Calculated properties

Ni3OF5 (P2/m)
functional: r2SCAN+U shifted to the HSE06 gap
principal refractive index at 589 nm (44° from a): 1.61
n_b(589 nm): 1.78
n (λ = 589 nm, E at 45° to c): 1.88

Fe6Ga2B (Fm-3m), double counting: fixed, bands: pbesol, kelvin: 600
functional: PBEsol+DMFT at 600 K with a fixed double counting
DMFT magnetic-ion character of the band-edge states (lesser of the two edge values, 0 if there is no gap or a broad band defines it): 0.00 %
DMFT lasting moment m averaged over the Fe sites: 1.41 μ_B

CdGeAs2 (Cm)
functional: DFT (r2SCAN)
calculated energy gap: 0.00 eV
observed: CdGeAs2 (I-42d): band gap = 0.53 eV

Fr2PdS2 (Immm)
functional: hybrid DFT (HSE06)
calculated direct band gap: 2.62 eV
calculated E_g (with SOC): 2.06 eV
calculated spin-orbit-corrected direct band-gap energy: 2.61 eV

orthorhombic CaHfO3 (Pnma), holes
functional: HSE06 with spin–orbit coupling
Seebeck coefficient at 600 K and a carrier concentration of 1e+18 cm⁻³: 733 uV/K
Seebeck coefficient at 600 K and a carrier concentration of 1e+19 cm⁻³: 535 uV/K
Seebeck coefficient at 600 K and a carrier concentration of 1e+20 cm⁻³: 341 uV/K
Seebeck coefficient at 600 K and a carrier concentration of 1e+21 cm⁻³: 170 uV/K

R-3 BaSnF6(10-10) on Fm-3m SrO(100)
functional: r2SCAN+rVV10
W_sep: 0.75 J/m²
shortest film–substrate distance: 2.06 Å
interface dipole Δ: 2.86 eV

Na3Co(CO3)(PO4) (P21)
functional: r2SCAN+U
first moment of the normalized sodium partial phonon density of states: 188 cm^-1
first moment of the normalized cobalt partial phonon density of states: 199 cm^-1
first moment of the normalized carbon partial phonon density of states: 1009 cm^-1
first moment of the normalized phosphorus partial phonon density of states: 643 cm^-1
first moment of the normalized oxygen partial phonon density of states: 494 cm^-1

PbBa2B6O12 (R-3c)
functional: DFT (r2SCAN)
E above hull: 9 meV atom⁻¹
cohesive energy of the solid: 6.40 eV per atom
mass density: 4.36 g/cm3
energy of formation including the spin-orbit interaction: -2.668 eV per atom

Al2Cu2PtNiHf2 (P-4m2)
functional: DFT (r2SCAN)
average Bader volume per Hf atom: 13.0 Å3
average Bader volume per Ni atom: 18.0 Å3
average Bader volume per Pt atom: 25.8 Å3
average Bader volume per Cu atom: 15.4 Å3
average Bader volume per Al atom: 9.2 Å3

Y2ZrGaN (P4/mmm)
functional: DFT (r2SCAN)
heat of formation: -1.04 eV per atom

Sn2ZrS2Se4 (C2/m), at 2 GPa
functional: HISS
calculated energy gap: 1.06 eV

KTaO3/SrTi0.25Ge0.75O3 heterojunction on SrTiO3(001)
functional: a dielectric-dependent hybrid with spin–orbit coupling
ΔE_v (KTaO3 relative to SrTi0.25Ge0.75O3): -0.412 eV
calculated bandgap of KTaO3: 3.854 eV
calculated bandgap of SrTi0.25Ge0.75O3: 4.123 eV

Ni3Ce2Si5 (Ibam)
functional: DFT (r2SCAN)
orbital-resolved DOS at E_F for Ce 5d (eV⁻¹ per Ce atom): 0.28
orbital-resolved DOS at E_F for Ce 4f (eV⁻¹ per Ce atom): 1.99
orbital-resolved DOS at E_F for Ni 3d (eV⁻¹ per Ni atom): 0.28
orbital-resolved DOS at E_F for Si 3p (eV⁻¹ per Si atom): 0.13

Ta13Mo3 (Amm2)
functional: DFT (r2SCAN)
electronic density of states at the Fermi level N(E_F): 1.09 per eV per atom

BeCdTe2 (Cm)
functional: r2SCAN+rVV10
Be–Te nearest-neighbor distance: 2.43 Å
Cd–Te nearest-neighbor distance: 2.79 Å

Y3Cu7Al2 (R-3m)
functional: DFT (r2SCAN)
average Bader volume per Y atom: 15.7 Å3
average Bader volume per Cu atom: 17.9 Å3
average Bader volume per Al atom: 10.6 Å3